Computed values

r²SCAN gives V3Cr [R-3m] a volume of 13 Å³ per atom.
PET-MAD-S 1.6 (machine-learned potential) gives SiPb [Iba2] a volume of 28 Å³ per atom.
PET-OMAD-S (machine-learned potential) predicts that Al4CuIr [I422] has a volume of 15 Å³ per atom.
r²SCAN predicts that Bi3SbO7 [P-1] has a volume of 15 Å³ per atom. In the lab, Bi3SbO7 (P-1) shows a volume of 14.88 Å³/atom (diffraction).
HSE06 predicts that NiPdZn2As2 [P-4m2] has a volume of 16 Å³ per atom.
r²SCAN predicts that Al2PAs [Pmn21] has a volume of 22 Å³ per atom.
r²SCAN gives Ti3VIr2 [Pmmm] a volume of 15 Å³ per atom.
r2SCAN+rVV10 predicts that Tl2Ga4O9 [P63/mcm] has a volume of 11 Å³ per atom.
r2SCAN+U gives the random-alloy phase of GdTi0.875Ga0.125O3 [Pnma] a volume of 12 Å³ per atom.
GGA-PBEsol gives Sn5S2Se2Te [C2/m] a volume of 26 Å³ per atom.
r²SCAN gives Cr5Rh6Sn [Immm] a volume of 14 Å³ per atom.
GGA-PBEsol gives Ni2PdSn [P63/mmc] a volume of 14 Å³ per atom.